Computed values

1. Ba₄SSe₃ (Cmmm): GGA-PBEsol lowest zone-center optical phonon frequency (negative if imaginary) 53.53 cm-1
2. quaternary Heusler MnFeCoGa: LAK magnetic moment per atom 1.82 μB/atom [experiment: saturation moment per atom = 0.8 μB (5 K, SQUID magnetometry)]
3. VMo₄ (R3̄m): r²SCAN orbital-resolved DOS at EF for V 3d (eV⁻¹ per V atom) 0.64, orbital-resolved DOS at EF for Mo 4d (eV⁻¹ per Mo atom) 0.35
4. Zr₃Ru₆Sn₂Ge (Immm): DFT-LDA atomic volume 15.7 A^3/atom
5. MnCoGe (P-62m): r²SCAN + SOC spin magnetization 1.39 T [experiment: MnCoGe (orthorhombic TiNiSi-type, Pnma): saturation moment per atom = 1.287 μB (literature measurement)]
6. Li3MgPt4Zn4 (Cm): PET-OMat-S (machine-learned potential) (remark: without LO-TO splitting) top zone-centre optical mode 410 cm-1
7. C₂H₄Sb₄ (P2₁/c), -2% equibiaxial strain in (010): rVV10 atomic volume 18.1 A^3/atom
8. ZrNiAuIn (F4̄3m): r²SCAN plasma frequency ωp 4.82 eV, Fermi velocity vF (rms) 5.84 ×10⁵ m/s, bulk resistivity × electron mean free path 12.8 ×10⁻¹⁶ Ω m²
9. C₁₂H₁₅N₇O₂ (P2₁/m): r²SCAN+rVV10 distance to the convex hull 138 meV atom⁻¹, cohesive energy of the solid 4.85 eV/atom, density 1.56 g/cm³
10. LiTbO₂ (Pnma), electron transport: r²SCAN + SOC S at carrier concentration 1e+18 cm⁻³ and T = 300 K -544 uV/K, S at carrier concentration 1e+19 cm⁻³ and T = 300 K -350 uV/K, S at carrier concentration 1e+20 cm⁻³ and T = 300 K -179 uV/K, S at carrier concentration 1e+21 cm⁻³ and T = 300 K -60 uV/K
11. Sr₄MnPdO₈ (Cmmm): r²SCAN+U nearest-neighbour bond length d(Mn–O) 1.89 angstrom, nearest-neighbour bond length d(Pd–O) 1.98 angstrom, nearest-neighbour bond length d(Sr–O) 2.44 angstrom
12. KEuGeSe₄ (P2₁/m): r²SCAN+rVV10 nearest-neighbour bond length d(Ge–Se) 2.31 angstrom, nearest-neighbour bond length d(Eu–Se) 3.02 angstrom, nearest-neighbour bond length d(K–Se) 3.32 angstrom
13. Cd₄BeTe₅ (I4̄): r²SCAN+rVV10 nearest-neighbour bond length d(Be–Te) 2.46 angstrom, nearest-neighbour bond length d(Cd–Te) 2.81 angstrom
14. La₄COS₂ (P2/m): r²SCAN lightness in the CIE L*a*b* color space 50, a* 8, CIELAB b* 1, CIELAB chroma 8
15. SnS₂ (tin disulfide), 2D sheet: DFT-LDA electron band mass 0.37 m_e
16. TiIr₂ (Cmmm): r²SCAN elastic stiffness constant C44 99.9 GPa, elastic stiffness constant C55 210 GPa, elastic stiffness constant C66 208 GPa